ZrCuSi2 (space group I4/mmm) was studied in DFT (r2SCAN), where its CIELAB lightness L* equals 77, its CIE a* equals 1, its CIE b* equals -1 and its CIELAB chroma C* equals 2.
Sc4NiAl (space group F-43m) was studied in DFT (r2SCAN), where its formation energy per atom equals -0.38 eV per atom.
AcF6H2Rb (space group C2/c) was studied in hybrid DFT (HSE06), where its calculated smallest direct band-gap energy Eg,dir equals 8.90 eV, its bandgap calculated with spin–orbit coupling (SOC) equals 8.82 eV and its calculated direct gap Eg,dir with spin-orbit coupling included equals 8.82 eV.
Within r2SCAN+U, OTi (space group P-6m2) is found to have an absorption cross section per particle volume (C_abs/V) for a small sphere immersed in water, 400 to 700 nm of 9.9 μm²/μm³ and an absorption cross section per particle volume (C_abs/V) for a small sphere immersed in water, 700 to 1350 nm of 1.9 μm²/μm³.
amorphous Ge11Te71Se18 was studied in r2SCAN+rVV10 (remark: a learned potential made the glass; this method failed its lab check; its conductivities tend to be low), where its Allen–Feldman (AF) thermal conductivity at room temperature equals 0.128 W m-1 K-1 and its α(300 K) equals 0.111 mm²/s.
Interstitial H in Rb3Ac2BiS6 (space group C2/m) (in the growth that favours it most) was studied in r2SCAN+rVV10 with HSE06 band edges, where its defect formation energy of the +1 charge state for EF at the valence band edge equals -0.37 eV, its defect formation energy of the 0 charge state for EF at the valence band edge equals 2.19 eV and its defect formation energy of the -1 charge state for EF at the valence band edge equals 3.90 eV.
Within r2SCAN+U+rVV10, NaBiMnCl6 (space group P-31c) is found to have an abs(m_spin) on Mn (SOC) of 4.50 Bohr magnetons.
Within DFT (r2SCAN), Ag2Al2PtRhTi2 (space group P-4m2) is found to have an a-axis lattice constant of 4.427 Å, a c-axis length of 6.284 Å, a volumetric mass density of 8.943 g/cm^3, an average nearest-neighbour interatomic distance of 2.709 Å and a mean interatomic distance between silver and its 8 nearest neighbouring atoms of 2.715 Å.
Within r2SCAN+rVV10, Ga6InNbSb8 (space group F-43m) is found to have a bulk modulus B of 54 GPa.
Within hybrid DFT (HSE06), In2MoO8Sb (space group Cmmm) is found to have a largest atomic spin magnetic moment of 0.885 Bohr magnetons.
As measured, BiNd (Fm-3m) has a formation enthalpy of -222.9 kJ/mol (at room temperature, by direct calorimetry). rock-salt BiNd was studied in r2SCAN+rVV10, where its formation energy per atom equals -1.22 eV per atom.
Within DFT (r2SCAN), Ag3PtSr3 (space group C2/m) is found to have a bandgap calculated with spin–orbit coupling (SOC) of 0.00 eV.
Within r2SCAN+rVV10, Np3Rb3S8V (space group R-3m) is found to have a formation energy per atom of -1.74 eV per atom.
Interstitial hydrogen in CaO3Sr2 (space group P-3m1) was studied in hybrid DFT (HSE06), where its (-/+) thermodynamic transition level above the valence band edge equals 3.57 eV and its (-/+) thermodynamic transition level below the conduction band edge equals 1.30 eV.
BiGaSe2 (space group R-3m) was studied in r2SCAN+rVV10, where its transport spin polarization (negative if minority spins dominate) equals 0.00 %, its rms group velocity of electrons at the Fermi energy equals 12.35 10⁵ m/s, its ωp,min over all directions equals 1.02 eV, its ρλ product equals 30.1 10⁻¹⁶ Ω m², its ρ × λ (best axis) equals 20.4 10⁻¹⁶ Ω m² and its product of bulk resistivity and mean free path along the least favourable axis equals 570.1 10⁻¹⁶ Ω m².
Within r2SCAN+rVV10, Sn4GeTe4Se (space group R3m) is found to have an E above hull of 28 meV per atom, a cohesive energy Ec of 3.32 eV per atom, a volumetric mass density of 6.29 g/cm^3 and an energy of formation including the spin-orbit interaction of -0.241 eV per atom.
Within DFT (r2SCAN), a (01-12) slab of takedaite (B2Ca3O6) (top layer O, then Ca) is found to have a γ_surf of 0.85 J/m².
Experiment gives IrGe (Pnma) a volume of 15.37 Å³/atom (diffraction). IrGe (space group Pnma) was studied in BEEF-vdW, where its mean atomic volume equals 16.2 Å³ per atom.
tetragonal Zr3Te(110)/rhombohedral NaInSe2(10-14) was studied in r2SCAN+rVV10 (remark: this method failed a lab check: work of separation), where its work of separation (WoS) equals 2.58 J/m².
Within r2SCAN+rVV10, BaPbSeTe (space group P4/mmm) is found to have a NN Ba–Se separation of 3.26 Å and a NN Pb–Te separation of 3.26 Å.
Ag2CaF6Ni (space group Pmmn) was studied in r2SCAN+U, where its ΘCW equals -1.2 K.
Within r2SCAN+rVV10, BaSSe2 (space group Cc) is found to have a NN Se–S separation of 2.27 Å and a NN Ba–S separation of 3.23 Å.
ScSe3Y (space group Imm2) was studied in r2SCAN+rVV10, where its E above hull equals 41 meV per atom, its cohesive energy Ec equals 5.38 eV per atom and its volumetric mass density equals 4.64 g/cm^3.
C14H30CoN2O16 (space group P-1) was studied in r2SCAN+U+rVV10, where its absolute difference between majority- and minority-spin VBM energies equals 0.08 eV and its opposite-spin conduction band edge above the CBM equals 0.03 eV.
Within r2SCAN+rVV10, AgKTe (space group P63/mmc) is found to have a main component Vzz of the EFG tensor at K of -0.18 ×10²¹ V/m², a η of the EFG at K of 0.00, a magnitude of CQ(K) of 0.263 MHz, a highest nuclear quadrupole resonance frequency of potassium of 0.131 MHz, a main component Vzz of the EFG tensor at Ag of 16.3 ×10²¹ V/m² and a η of the EFG at Ag of 0.00.
Within DFT (r2SCAN), As3W2 (space group C2/m) (remark: metallic, and in good metals electrons carry most of the heat) is found to have a Pugh's ductility index (B/G) of 1.69, a longitudinal sound velocity of 4.79 km s⁻¹, a transverse elastic wave velocity vt of 2.75 km s⁻¹, an average sound speed v_avg of 3.06 km s⁻¹, a characteristic Debye temperature Θ of 351 K and a minimum lattice thermal conductivity κ_min of 0.85 W m-1 K-1.
Within r2SCAN+rVV10, BaNi3P2(100) surface (space group C2/m) (19.8 Å film) is found to have a γ_surf of 1.40 J/m².
Ni2RhSr2 (space group Immm) was studied in DFT (r2SCAN), where its electronic DOS at the Fermi energy equals 0.48 per eV per atom.
Y5Si3 on c-BN(110) was studied in DFT (r2SCAN), where its specific interfacial energy equals 2.92 J/m².
BaPdTe (space group F-43m) was studied in B1WC, where its calculated Eg (direct) equals 1.609 eV.
Within DFT (r2SCAN), IrPd3Sc2Sn4 (space group P-4m2) is found to have a maximum ρλ over the transport axes of 22.4 ×10⁻¹⁶ Ω m².
orthorhombic AlLuO3 (at 600 K) was studied in DFT (r2SCAN), where its phonon thermal conductivity in the a direction inside one 100 nm grain equals 3.7 W m-1 K-1, its b-axis lattice thermal conductivity of a single 100 nm grain equals 4.2 W m-1 K-1 and its lattice thermal conductivity along the c axis within a single 100 nm grain equals 3.9 W m-1 K-1.